According to r²SCAN, Ga₄CuRhSc₂ (Amm2) has an electron-phonon coupling parameter λep of 0.35, a Σλ_ν/λ for the three lowest phonon branches (ν = 1–3) of 28 %, a superconducting transition temperature of 0.00 K, an anisotropic superconducting transition temperature of 0.00 K, an electronic specific heat coefficient γ including electron-phonon enhancement of 9.7 mJ/(K² mol of formula units) and a density of states at the Fermi level for both spins of 0.38 per eV per atom. According to r²SCAN, NbNi6Al (P4/mmm) has an electron-phonon coupling parameter λep of 0.07, a Σλ_ν/λ for the three lowest phonon branches (ν = 1–3) of 26 %, a superconducting transition temperature of 0.00 K, an anisotropic superconducting transition temperature of 0.00 K, an electronic specific heat coefficient γ including electron-phonon enhancement of 3.0 mJ/(K² mol of formula units) and a density of states at the Fermi level for both spins of 0.15 per eV per atom. According to r²SCAN, PtRhMg₄Si₂ (P6̄m2) has an electron-phonon coupling parameter λep of 0.17, a Σλ_ν/λ for the three lowest phonon branches (ν = 1–3) of 24 %, a superconducting transition temperature of 0.00 K, an anisotropic superconducting transition temperature of 0.00 K, an electronic specific heat coefficient γ including electron-phonon enhancement of 3.6 mJ/(K² mol of formula units) and a density of states at the Fermi level for both spins of 0.16 per eV per atom. According to r²SCAN, Re₂Zr (P6₃/mmc) has an electron-phonon coupling parameter λep of 0.96, a Σλ_ν/λ for the three lowest phonon branches (ν = 1–3) of 14 %, a superconducting transition temperature of 8.9 K, an anisotropic superconducting transition temperature of 8.8 K, a Tc (McMillan) of 9.0 K and an Allen–Dynes Tc of 9.4 K. Experiment gives it an electron–phonon coupling constant of 0.7 (hexagonal MgZn2-type C14 Laves phase, ceramic, by McMillan's formula, specific heat with McMillan formula) and a superconducting temperature of 5.9 K (C14). According to PBEsol, Pt₂Fe (I4/mmm) has a minority-spin electron-phonon coupling constant λ of 0.44 and a minority-spin transport electron-phonon coupling constant of 0.46. According to r²SCAN, Ni₄HoAs₂ (P4₂/mnm) has an electron-phonon coupling parameter λep of 0.25, a Σλ_ν/λ for the three lowest phonon branches (ν = 1–3) of 11 %, a SC transition temperature with 4f magnetism ignored of 0.00 K, a Tc (anisotropic gap, no 4f moments) of 0.00 K, an electronic specific heat coefficient γ including electron-phonon enhancement of 13 mJ/(K² mol of formula units) and a density of states at the Fermi level for both spins of 0.61 per eV per atom. At the PBEsol level, Sn₃CoMn₂ (Cmmm) shows a minority-spin electron-phonon coupling constant λ of 0.48 and a minority-spin transport electron-phonon coupling constant of 0.50. According to r²SCAN, Sc₃P₂ (Pnma) has an electron-phonon coupling parameter λep of 0.22, a Σλ_ν/λ for the three lowest phonon branches (ν = 1–3) of 10 %, a superconducting transition temperature of 0.00 K, an anisotropic superconducting transition temperature of 0.00 K, an electronic specific heat coefficient γ including electron-phonon enhancement of 7.2 mJ/(K² mol of formula units) and a density of states at the Fermi level for both spins of 0.50 per eV per atom. At the r²SCAN level, Ni₁₆La₇ (I4̄2m) shows an electron-phonon coupling parameter λep of 0.42, a Σλ_ν/λ for the three lowest phonon branches (ν = 1–3) of 18 %, a superconducting transition temperature of 0.26 K, an anisotropic superconducting transition temperature of 0.34 K, a Tc (McMillan) of 0.32 K and an Allen–Dynes Tc of 0.33 K. According to r²SCAN, Sc₃Si₅ (P6̄2m) has an electron-phonon coupling parameter λep of 0.51, a Σλ_ν/λ for the three lowest phonon branches (ν = 1–3) of 30 %, a superconducting transition temperature of 2.0 K, an anisotropic superconducting transition temperature of 2.4 K, a Tc (McMillan) of 2.3 K and an Allen–Dynes Tc of 2.3 K. At the r²SCAN level, Y2PSe (R-3m) shows an electron-phonon coupling parameter λep of 0.28, a Σλ_ν/λ for the three lowest phonon branches (ν = 1–3) of 23 %, a superconducting transition temperature of 0.00 K, an anisotropic superconducting transition temperature of 0.00 K, an electronic specific heat coefficient γ including electron-phonon enhancement of 4.1 mJ/(K² mol of formula units) and a density of states at the Fermi level for both spins of 0.34 per eV per atom. At the r²SCAN level, Zr3Cu4Si2 (P-62m) shows an electron-phonon coupling parameter λep of 0.33, a Σλ_ν/λ for the three lowest phonon branches (ν = 1–3) of 16 %, a superconducting transition temperature of 0.00 K, an anisotropic superconducting transition temperature of 0.11 K, an electronic specific heat coefficient γ including electron-phonon enhancement of 13 mJ/(K² mol of formula units) and a density of states at the Fermi level for both spins of 0.45 per eV per atom. At the PBEsol level, AuEuGe (Imm2) shows a minority-spin electron-phonon coupling constant λ of 0.27 and a minority-spin transport electron-phonon coupling constant of 0.29. At the PBEsol level, Fe₄Ge (I4/m) shows a minority-spin electron-phonon coupling constant λ of 0.31 and a minority-spin transport electron-phonon coupling constant of 0.31. At the PBEsol + spin-orbit coupling level, iridium monoboride (Cmcm) shows an electron-phonon coupling parameter λep of 0.15, a Σλ_ν/λ for the three lowest phonon branches (ν = 1–3) of 63 %, a superconducting transition temperature of 0.00 K, an anisotropic superconducting transition temperature of 0.00 K, an electronic specific heat coefficient γ including electron-phonon enhancement of 0.61 mJ/(K² mol of formula units) and a density of states at the Fermi level for both spins of 0.11 per eV per atom. At the PBEsol + spin-orbit coupling level, permingeatite (Cu₃SbSe₄) shows an electron-phonon coupling parameter λep of 0.27, a Σλ_ν/λ for the three lowest phonon branches (ν = 1–3) of 25 %, a superconducting transition temperature of 0.00 K, an anisotropic superconducting transition temperature of 0.00 K, an electronic specific heat coefficient γ including electron-phonon enhancement of 7.2 mJ/(K² mol of formula units) and a density of states at the Fermi level for both spins of 0.30 per eV per atom.